Simulation summary

Q: What does DD-r2SCANH give for LiClF6 (No. 148)?
A: The calculated band gap is 6.89 eV.

Q: What does DFT-LDA give for NiW (Pm-3m)?
A: The calculated band gap is 0.00 eV.

Q: What does MS-PBEl give for LiNiO2 (No. 15)?
A: The calculated band gap is 0.31 eV.
Measurements on LiNiO2 (R-3m) find a band gap of 0.4 eV (powder).

Task: estimate the HSE06 hybrid DFT result for Ti2Pd2InBi (No. 122).
Answer: calculated band gap 0.65 eV